DFT results

Crystal, Symmetry, Case, lab value, Method, Remark, Result
rock-salt LaS, Fm-3m, -, "band gap = 0 eV (a metal, no gap)", PW91, -, calculated band gap Eg 0.00 eV
Prussian blue analogue CdPd(CN)₆, -, -, density = 1.92 g/cm³ (cubic Prussian blue analog), DFT-r2SCAN, -, density 1.89 g cm⁻³; decomposition energy (negative if stable) 529 meV per atom; E_coh 5.23 eV atom⁻¹
O1-cobalt(IV) oxide, -, "2D form, 5L", -, PBE+D3(BJ), -, cleavage energy Ecl 0.34 J m⁻²
Al₂GeI₂, -, "2D form, 180°-twisted bilayer, I-on-Al stacking", -, DFT (LDA), -, mean density of states in a window of roughly ±0.2 eV centred on EF 0.221 states/eV per atom; interlayer binding energy of the bilayer 0.147 J m⁻²
hexagonal trisodium arsenide, P6₃/mmc, temperature: 300, volume = 25.17 Å³/atom (diffraction), "PET-OMAD, anharmonic (SCPH), at 300 K (on a structure that the potential relaxed and DFT didn't)", -, V(300 K) from SCPH with an ML potential 25.62 Å³ per atom
rock-salt CsF, Fm-3m, at 2 GPa, CsF (Fm-3m) at ambient pressure: Debye temperature = 245 K (from measurements near half the Debye temperature), PET-OMAD-S (machine-learned potential), -, "aggregate compressional wave velocity VP 3.163 km/s; speed of sound (shear waves, polycrystal) 1.545 km/s; Debye temperature ΘD from the average sound velocity 177.7 K"
trigonal Na₂PdBr₆, P3̄1m, -, -, rev-vdW-DF2, -, ΔHf -0.83 eV atom⁻¹
tetragonal HfTi₂C₃, I4/mmm, -, -, SevenNet-l3i5 (machine-learned potential), -, lowest zone-center optical phonon frequency (negative if imaginary) 165.0 cm⁻¹
Ta6Zn17, P-3m1, -, -, DFT-r2SCAN, -, density 10.29 g cm⁻³; decomposition energy (negative if stable) 74 meV per atom; E_coh 3.21 eV atom⁻¹; density of states at the Fermi energy 0.29 per eV per atom
tetragonal NaMn₂O₄, P4₁22, -, -, DFT-r2SCAN, -, density 4.25 g cm⁻³; E_coh 4.72 eV atom⁻¹
CrB-type calcium monosilicide, -, -, -, DFT-PBEsol, -, lowest zone-center optical phonon frequency (negative if imaginary) 150.9 cm⁻¹; e-ph coupling constant 0.257; electronic mean free path ℓ at room temperature 8.545 nm
rhombohedral rubidium azide, R3̄m, -, -, DFT-r2SCAN, -, calculated lowest direct bandgap 4.745 eV
ScRhP, P-62m, -, -, DFT-r2SCAN, -, net magnetization 0.00 μB/atom
monoclinic Pt₂AuCd, P2/m, -, -, DFT-PBE, -, net magnetization 0.00 μB/atom
tetragonal AgIr, P4/mmm, -, -, DFT (LDA), doubtful: the cell and its end members may not have kept one structure, "mixing enthalpy (reference states: Ir and Ag, both in space group Fm3̄m) 594.5 meV per atom"
In₃GaTe₄, -, "2D form, using the In₃GaSe₄ cell parameters", -, HSE06@PBE, -, calculated band gap Eg 1.52 eV
(100)-oriented orthorhombic NiAl₅ surface, Cmmm, 3.9 Å thick film, -, DFT-PBE, doubtful, mean density of states in a window of roughly ±0.2 eV centred on EF 0.502 states/eV per atom
orthorhombic In₃P₂SBr, Pmn2₁, -, -, DFT-HSE06, -, calculated band gap Eg 1.74 eV
rhombohedral CoAg, R3̄m, uniaxial strain ∥ [0001]: +1.5%, -, DFT-PBEsol, -, calculated band gap Eg 0.00 eV
Pb5S3Se2, Imm2, -, -, MACE-MPA-0 (machine-learned potential), -, ΔHf -0.55 eV atom⁻¹
triclinic Hg₂PtI₆, P1̄, -, -, DD-r²SCANH with spin-orbit coupling, -, DD-r²SCANH Eg(min. direct) − Eg(fundamental) 0.31 eV
tetragonal CsRbCd₂F₆, P4/mmm, -, -, "r²SCAN, of the electrons alone, at long wavelengths", -, n_max − n_min 0.002; refractive index 1.556
(101)-oriented tetragonal Nb₅SiSb₂ surface, I4/mcm, -, -, DFT-r2SCAN, -, work function φ 4.23 eV
trigonal CsLuCd₃Te₅, P3m1, -, -, DFT-r2SCAN, -, mean atomic volume 36.8 Å³ per atom